Simulation summary

* NaMn(CN)3 [R-3, no. 148]: r2SCAN maximum sphere-projected spin moment 4.13 μB
* trirutile iron tellurate: r2SCAN+U maximum sphere-projected spin moment 4.02 μB, stabilization energy of the best altermagnetic state over the best competing magnetic state -13 meV per magnetic atom [lab value: ordered moment 4.19 μB (powder, for Fe, 4.2 K, neutron diffraction)]
* Ag2PdF5 [C2/c]: r2SCAN maximum sphere-projected spin moment 0.52 μB, average spin splitting within 1 eV below the valence band maximum 0.007 eV, mean spin-splitting energy over the first 1 eV of the unoccupied bands 0.009 eV, stabilization energy of the best altermagnetic state over the best competing magnetic state -0.1 meV per magnetic atom
* Cm2O3 [P-3m1]: r2SCAN maximum sphere-projected spin moment 6.31 μB
* lithium molybdenum fluoride LiMoF4 [P21/c, no. 14]: r2SCAN+U maximum sphere-projected spin moment 1.71 μB, average spin splitting within 1 eV below the valence band maximum 0.017 eV, mean spin-splitting energy over the first 1 eV of the unoccupied bands 0.047 eV, stabilization energy of the best altermagnetic state over the best competing magnetic state 0.1 meV per magnetic atom
* C4H10Cl3N2O2U [P-1, no. 2]: r2SCAN+rVV10 maximum sphere-projected spin moment 2.50 μB
* potassium sodium manganese oxide KNaMnO2 [Cccm, no. 66]: r2SCAN+U maximum sphere-projected spin moment 3.92 μB, stabilization energy of the best altermagnetic state over the best competing magnetic state -73 meV per magnetic atom
* BaAg(SO4)2 [C2/m, no. 12]: r2SCAN maximum sphere-projected spin moment 0.48 μB
* nickel palladium oxide Ni6PdO8 [Fm-3m, no. 225]: r2SCAN+U maximum sphere-projected spin moment 1.67 μB, stabilization energy of the best altermagnetic state over the best competing magnetic state -74 meV per magnetic atom
* Sc2Ti2SbAs [I4mm, no. 107]: r2SCAN maximum sphere-projected spin moment 0.71 μB
* GaV2Te4 [C2/m]: r2SCAN+rVV10 maximum sphere-projected spin moment 2.05 μB
* scandium iron silicide ScFeSi [Pnma, no. 62]: r2SCAN maximum sphere-projected spin moment 2.43 μB, stabilization energy of the best altermagnetic state over the best competing magnetic state -1.1 meV per magnetic atom
* lanthanum nickel scandium oxide La2NiScO6 [P21/c, no. 14]: r2SCAN+U maximum sphere-projected spin moment 0.98 μB, stabilization energy of the best altermagnetic state over the best competing magnetic state -2.0 meV per magnetic atom
* CrSnSbO6 [P-31c, no. 163]: r2SCAN+U maximum sphere-projected spin moment 2.42 μB
* K4NpO5 [P-1]: r2SCAN+U maximum sphere-projected spin moment 1.04 μB
* SrCrSi4O10 [P4/ncc]: r2SCAN+U maximum sphere-projected spin moment 3.01 μB, stabilization energy of the best altermagnetic state over the best competing magnetic state -0.1 meV per magnetic atom
* rubidium cobalt oxide Rb3CoO2 [Pnma, no. 62]: r2SCAN maximum sphere-projected spin moment 1.67 μB, stabilization energy of the best altermagnetic state over the best competing magnetic state -2.3 meV per magnetic atom
* CaCoRhAs2 [I-4m2]: r2SCAN maximum sphere-projected spin moment 1.43 μB
* Mg14MnBi [P-6m2]: r2SCAN maximum sphere-projected spin moment 4.27 μB
* CaCrAl11 intermetallic [C2/m, no. 12]: r2SCAN maximum sphere-projected spin moment 2.31 μB
* copper manganese oxide Cu2MnO4 [Fdd2, no. 43]: r2SCAN+U maximum sphere-projected spin moment 3.26 μB, average spin splitting within 1 eV below the valence band maximum 0.099 eV, mean spin-splitting energy over the first 1 eV of the unoccupied bands 0.081 eV, stabilization energy of the best altermagnetic state over the best competing magnetic state 3.9 meV per magnetic atom
* CoIr3 [P-6m2]: r2SCAN maximum sphere-projected spin moment 2.13 μB
* rubidium lanthanum uranium telluride Rb3LaU2Te6 [C2/m, no. 12]: r2SCAN+rVV10 maximum sphere-projected spin moment 2.80 μB
* Mg2FeSbO6 [R3, no. 146]: r2SCAN+U maximum sphere-projected spin moment 3.98 μB